Calculated properties

Compound & Space group & System & Method & Result & experiment \\
\hline
Li2MgHgF8 & Cmmm & - & r2SCAN & zz component of the Li electric-field-gradient tensor in its principal axis system 0.076 ×10²¹ V/m²; absolute value of eQV_zz/h at the lithium nucleus 0.074 MHz; highest-frequency Li NQR line 0.038 MHz; zz component of the Mg electric-field-gradient tensor in its principal axis system -2.59 ×10²¹ V/m²; η of the EFG at Mg 0.42 & - \\
Rb2PbZnF6 & Fm-3m & - & r2SCAN & calculated lowest direct energy gap with spin–orbit effects 4.53 eV & - \\
Mn$_{3}$Ru$_{3}$ZnP$_{4}$ & P-6m2, #187 & - & r2SCAN & average QTAIM charge of Mn 0.80 e; average QTAIM charge of Ru -0.15 e; average QTAIM charge of Zn 0.72 e; average QTAIM charge of P -0.66 e & - \\
ScAl$_{2}$CON & R-3m, #166 & - & r2SCAN & 3d orbital population per Sc atom (occupied states) 1.4; centroid of the occupied Sc 3d PDOS (E$_{VBM}$ = 0) -4.94 eV; 3p orbital population per Al atom (occupied states) 1.1; centroid of the occupied Al 3p PDOS (E$_{VBM}$ = 0) -5.92 eV; 2p orbital population per C atom (occupied states) 3.8; centroid of the occupied C 2p PDOS (E$_{VBM}$ = 0) -2.71 eV & - \\
CeAcTaN4 & Cmcm & - & r2SCAN & energy separation between the two highest valence bands 0.03 eV & - \\
Ruddlesden-Popper Ba2SnO4 & I4/mmm & -0.8% biaxial strain in the (001) plane & WC & calculated E$_{gap}$ 2.8 eV & - \\
Pd4GeSi & P4mm & - & HSE06 & lowest zone-center optical phonon frequency (negative if imaginary) 67.15 cm^-1 & - \\
delta-GaSe & - & uniaxial strain ε = -2% along [11-20] & r2SCAN+D3(BJ) & lattice constant a 3.749 Å; lattice parameter c 32.31 Å; density 5.086 g/cm3; average nearest-neighbor distance 2.436 Å; minimum distance from Ga to its nearest neighbors 2.429 Å; maximum first-shell bond length around gallium 2.457 Å & unstrained GaSe (4-layer polytype, P63mc): a = 3.755, c = 31.99 Å (crystal structure determination); unstrained GaSe (hexagonal, P63/mmc): density 5.03 g/cm³ \\